Calculated properties

formula, symmetry, system, method, remark, V/N [Å³ per atom], experimental value
samarium sesquioxide, #12, -, DFT-PBE, -, 15.2, volume = 14.97 Å³/atom (diffraction)
Ir5Pt, #123, -, DFT (LDA), -, 13.9, -
Cr3Si-type Nb3Si, -, (001) in-plane biaxial strain of -0.75%, OFR2, -, 16.1, unstrained Nb3Si (Pm-3m): volume = 18.79 Å³/atom (diffraction)
CdHgSe2, Cm, -, SevenNet-0 (machine-learned potential), -, 30.5, -
C6H4N2O4, #14, at 3 GPa, rVV10, -, 9.0, C6H4N2O4 (P21/c) at ambient pressure: volume = 10.42 Å³/atom (diffraction)
In5Al2As7, #160, -, DFT (r2SCAN), -, 26.8, -
ZnSiAs1.5P0.5, I-42d, random alloy, DFT (r2SCAN), -, 20.8, -
dimolybdenum pentasulfide, #5, -, r2SCAN+rVV10, -, 20.2, -
ScPd5Se, P4/mmm, -, DFT (r2SCAN), -, 16.4, -
ScPd5Ag2, #139, -, MACE-MPA-0 (machine-learned potential), -, 16.5, -
CaMg2Te3, #164, -, PBEsol+D3, -, 27.4, -
SrRh2P2, #154, -, optB88-vdW, -, 19.1, -
Sc3SiTe2, C2/m, -, r2SCAN+rVV10, -, 23.6, -
LaYAg2Sn2, #156, -, DFT (r2SCAN), -, 25.3, -
Zn5S2SeTe2, #119, -, r2SCAN+rVV10, -, 23.3, -
Mo5Ni2, #12, at 6 GPa, CHGNet 0.3.0 (machine-learned potential), doubtful: it relaxed to a cell whose proportions differ from the given one's by over 8%, 14.1, -
CaPdH2, #166, -, DFT-PBEsol, -, 14.0, -
CsLiZnTe2, I-4m2, -, r2SCAN+rVV10, -, 30.7, -
MgHg4S5, #119, -, r2SCAN+rVV10, -, 24.9, -
CsK4I5, #71, -, r2SCAN+rVV10, -, 45.8, -
Er4Sb3Se, #139, -, r2SCAN+rVV10, -, 27.1, -
Hf2WC3, P-3m1, -, BLYP, -, 12.1, -
DyCuAl, #189, -, DFT (r2SCAN), -, 18.8, -
AuGeSi, #38, -, DFT (r2SCAN), -, 21.5, -
Nb4Ir3Pt, P2/m, at 5 GPa, SG4, -, 15.3, -
NbRe2C2, #166, -, DFT (r2SCAN), -, 11.5, -
PtPd2, P-3m1, +3% biaxial strain in the (0001) plane, DFT-PBEsol, -, 15.1, -
Pd3C, #182, -, DFT (LDA), -, 12.5, -
LaHfNi, P4/nmm, -, r2SCAN+rVV10, -, 22.4, -
Ti2RhC, #166, -, DFT (r2SCAN), -, 12.7, -
RbC2AsO6, #15, -, DFT (r2SCAN), -, 16.0, -
CaLaO2I, P21/m, -, r2SCAN+rVV10, -, 24.0, -